First-principles data

According to AK13, Li2PdTeO6 (R3) has a computed maximum gap around the Fermi energy of 2.369 eV and a computed highest occupied to lowest unoccupied eigenvalue gap of 2.369 eV.
According to DFT-r2SCAN, Au$_{8}$CaSb$_{3}$ (P1) has an average Bader volume per Ca atom of 13.5 Å^3, an average Bader volume per Au atom of 21.0 Å^3 and an average Bader volume per Sb atom of 23.1 Å^3.
According to r²SCAN+rVV10, CaCl$_{9}$Ge$_{2}$Rb$_{3}$ (P$\bar{3}$m1) has an EFG V$_{zz}$ (Ca) of -0.054 ×10²¹ V/m², a η$_{Q}$(Ca) of 0.00, a Ca quadrupolar coupling magnitude of 0.054 MHz, a position of the highest-frequency peak in the calcium NQR spectrum of 0.011 MHz, an EFG V$_{zz}$ (Ge) of 0.122 ×10²¹ V/m² and a η$_{Q}$(Ge) of 0.00.
At the HSE06 + spin-orbit coupling level, conduction-band electrons in Ge$_{5}$Si$_{11}$ (P1) shows a thermoelectric power at 300 K and a carrier density of 1e+18 cm⁻³ of -498 μV/K, a thermoelectric power at 300 K and a carrier density of 1e+19 cm⁻³ of -302 μV/K, a thermoelectric power at 300 K and a carrier density of 1e+20 cm⁻³ of -124 μV/K and a thermoelectric power at 300 K and a carrier density of 1e+21 cm⁻³ of -36 μV/K.
At the r²SCAN+rVV10 level, Na3La3PaS8 (R-3m) shows an energy above the ground-state hull of 50 meV atom⁻¹, an atomisation energy per atom of 5.24 eV atom⁻¹, a ρ$_{calc}$ of 4.07 g/cm³ and a heat of formation with spin-orbit effects included of -2.070 eV atom⁻¹.
At the r²SCAN+rVV10 level, PaRb$_{3}$Se$_{6}$Tl$_{2}$ (C2/m) shows a number of electrons in occupied 5f states per Pa atom of 1.6, a Pa 5f-band center vs. E$_{F}$ (occupied states) of -1.42 eV, a number of electrons in occupied 4p states per Se atom of 4.6 and a Se 4p-band center vs. E$_{F}$ (occupied states) of -1.92 eV.
According to r²SCAN+rVV10 shifted to the HSE06 gap, TlHg2AlCl4 (P1) has a computed offset of the absorption onset above the band gap of 0.40 eV, a threshold energy for direct absorption of 10 per micrometer of 2.61 eV, an absorption coefficient at 589 nm from direct transitions of 0.00 per μm and an ideal solar cell efficiency for a 0.5 μm thick absorber with direct absorption only of 10.4 %.
According to r²SCAN+rVV10, a Bi$_{2}$TeO$_{6}$ (010) (Cmce)/Ga$_{2}$AsP (001) (P$\bar{4}$m2) [zincblende (100)] junction has a work of separation of 1.92 J/m^2, a minimum distance across the interface d$_{min}$ of 1.57 Å and an interface dipole (ID) of 2.02 eV.
According to DFT-r2SCAN, AgIn$_{4}$Ni (P4/mmm) has a Ni 3d partial density of states at the Fermi level per eV per Ni atom of 0.39, an Ag 4d partial density of states at the Fermi level per eV per Ag atom of 0.043, an In 5s partial density of states at the Fermi level per eV per In atom of 0.063 and an In 5p partial density of states at the Fermi level per eV per In atom of 0.33.
At the DFT-r2SCAN level, Bi$_{2}$La$_{2}$O$_{7}$ (P2$_{1}$) shows a computed direct gap E$_{g}$,dir with spin-orbit coupling included of 0.88 eV.
At the DFT-r2SCAN level, LAO (LaAlO$_{3}$) (P$\bar{1}$) shows a ρ$_{calc}$ of 4.95 g/cm³ and an atomisation energy per atom of 6.69 eV atom⁻¹. Experiment gives LaAlO3 (pseudocubic perovskite, R-3c) a density of 6.51 g/cm³ (single crystal, 298 K).
According to r²SCAN shifted to the HSE06 gap, SrCa2(PO4)2 (R-3m) has a threshold energy for direct absorption of 1 per micrometer of 7.78 eV, a computed offset of the absorption onset above the band gap of 0.33 eV, a threshold energy for direct absorption of 10 per micrometer of 7.93 eV, an absorption coefficient at 589 nm from direct transitions of 0.00 per μm and an ideal solar cell efficiency for a 0.5 μm thick absorber with direct absorption only of 0.0 %.
At the r²SCAN shifted to the HSE06 gap level, AcN$_{4}$Na$_{2}$Tc (Pmn2$_{1}$) shows a long-wavelength index of refraction of 2.34, an optical permittivity ε$_{opt}$ of 5.49, a refractive index at a wavelength of 589 nm of 2.52, an optical anisotropy Δn in the long-wavelength limit of 0.165, a 589 nm birefringence of 0.211 and a V-number of 8.9.
At the r²SCAN+rVV10 level, orthorhombic antimony triselenide shows an elastic shear modulus of 10.1 GPa, an elastic modulus of 25.8 GPa, a Poisson's ratio of 0.28, a ρ$_{calc}$ of 5.35 g/cm³, a bulk modulus −V(∂P/∂V) of 15.1 GPa and a universal anisotropy index A^U of 2.1. As measured, Sb2Se3 (Pnma) has a density of 5.8 g/cm³ (orthorhombic) and a bulk modulus of 30 GPa (powder, pressure-volume equation of state).
At the r²SCAN+rVV10 level, glassy BC:H (32 at.% B, 63 at.% C and 5 at.% H, 2.732 g/cm3) (remark: a learned potential made the glass; the glass is under strong stress; this method failed its lab check; its conductivities tend to be low) shows an Allen-Feldman thermal conductivity at 100 K of 0.448 W m-1 K-1, an Allen-Feldman thermal conductivity at 150 K of 0.856 W m-1 K-1, an Allen-Feldman thermal conductivity at 200 K of 1.27 W m-1 K-1, an Allen-Feldman thermal conductivity at 250 K of 1.63 W m-1 K-1, an Allen-Feldman thermal conductivity at 400 K of 2.38 W m-1 K-1 and an Allen-Feldman thermal conductivity at 500 K of 2.66 W m-1 K-1.
At the PBE0 level, Cs2SiCl5Br (I4mm) (on the lattice of Cs2GeCl5Br) shows a computed bandgap of 4.88 eV.
At the r²SCAN+rVV10 level, BaSrZnP2 (Cmc21) (at 300 K) shows a lattice thermal conductivity κ$_{L}$ in the a direction of 2.4 W m-1 K-1, a b-axis lattice thermal conductivity of 1.1 W m-1 K-1 and a lattice thermal conductivity along [001] of 1.5 W m-1 K-1.
At the DD-RSH-CAM level, Al$_{2}$Ga$_{2}$P$_{3}$Sb (C2) (at 6 GPa) shows a computed bandgap of 1.62 eV.
According to DFT-r2SCAN, NiRh$_{2}$Te$_{2}$ (Ibam) has a Re ε$_{r}$ at 633 nm wavelength of -0.58 and an imaginary part of the dielectric function at 633 nm of 25.
At the DFT-r2SCAN level, MgRh2In2 (P4/mbm) shows a Re ε$_{r}$ at 633 nm wavelength of -1.9 and an imaginary part of the dielectric function at 633 nm of 14.
At the DFT-HSE06 level, N$_{3}$Ti$_{2}$Y (I4/mmm) shows an average volume per atom of 11.1 Å³ per atom.
At the EAM (force field) level, Cu$_{5}$Ni$_{2}$ (C2/c) shows a bulk modulus of 136 GPa.
At the DFT-r2SCAN level, CuGa$_{2}$GeY$_{2}$ (P$\bar{6}$m2) shows a nearest-neighbour bond length d(Cu–Ge) of 2.39 Å, a shortest Ga–Ga bond length of 2.39 Å and a nearest-neighbour bond length d(Y–Ge) of 3.08 Å.
At the DFT-r2SCAN level, Fe$_{2}$PdPt (P4/mmm) shows a normalized volume derivative of the magnetic moment, (V/M)(dM/dV) of 0.33 and a bulk modulus −V(∂P/∂V) of 199 GPa.